Computed values

B2 VFe by r2SCAN meta-GGA → net magnetization 0.40 Bohr magnetons per atom [experimental value: saturation moment per atom 0.41 μB (saturation magnetisation)]
Y5CoAg4 (P4/mmm) by r2SCAN meta-GGA → net magnetization 0.09 Bohr magnetons per atom
NiPt (P4/nmm) by r2SCAN meta-GGA → net magnetization 0.52 Bohr magnetons per atom [experimental value: Ni0.5Pt0.5 (alloy, Fm-3m): saturation moment per atom 0.22 μB (average moment per atom)]
Sc3Co2Ga (P4/mmm), uniaxially strained by -3.6% along [001], zero transverse strain by WC → net magnetization 0.12 Bohr magnetons per atom
ErRe2 (P6_3/mmc) by r2SCAN meta-GGA (remark: 4f moments left out) → net magnetization 0.00 Bohr magnetons per atom
CuGa2Se3S (P1) by r2SCAN meta-GGA → net magnetization 0.06 Bohr magnetons per atom
Ti4NiAu (P4/mmm) by r2SCAN meta-GGA → net magnetization 0.00 Bohr magnetons per atom
Ti2WGa (Fm-3m) by r2SCAN meta-GGA → net magnetization 0.00 Bohr magnetons per atom
Ti3Co4Ge4 (Immm) by r2SCAN meta-GGA → net magnetization 0.00 Bohr magnetons per atom
CaFe12B6 (R-3m) by r2SCAN meta-GGA → net magnetization 1.40 Bohr magnetons per atom
RuGaO4 (P21/c) by HSE06 hybrid DFT → net magnetization 0.17 Bohr magnetons per atom
ordered Ga0.5Al1.5O3 (R-3) by r2SCANh → net magnetization 0.00 Bohr magnetons per atom
Cr9Te (P4/mmm) by r2SCAN+rVV10 (remark: the magnetic order is undecided) → net magnetization 0.40 Bohr magnetons per atom
UAsTe (P4/nmm), +4.5% isotropic strain within the (001) plane by AM05 → net magnetization 0.71 Bohr magnetons per atom [experimental value: unstrained UAsTe (I4/mmm): saturation moment per atom 0.43 μB (magnetization)]
Ra2YbMoO6 (R-3m) by r2SCAN+U → net magnetization 0.00 Bohr magnetons per atom
Sr2CoScO5 (P2_1) by r2SCAN+U → net magnetization 0.00 Bohr magnetons per atom
CsZnAlF6 (Pnma) by r2SCAN meta-GGA → net magnetization 0.00 Bohr magnetons per atom
Cs2TaCl4F2 (C2/m) by r2SCAN+rVV10 → net magnetization 0.00 Bohr magnetons per atom
NiV5S8 (F-43m) by r2SCAN meta-GGA → net magnetization 0.64 Bohr magnetons per atom
ScInO3 (P6_3cm) by r2SCAN meta-GGA → net magnetization 0.00 Bohr magnetons per atom
Co2ClF3 (P-1) by r2SCAN+U+rVV10 → net magnetization 0.25 Bohr magnetons per atom
MgLa2CoO6 (R-3), ε_[0001] = -0.8%, uniaxial by SOGGA11 → net magnetization 0.10 Bohr magnetons per atom
TiRh4Al5 (P4/mmm) by r2SCAN meta-GGA → net magnetization 0.00 Bohr magnetons per atom
Ag (P-3m1) by r2SCAN+rVV10 → net magnetization 0.00 Bohr magnetons per atom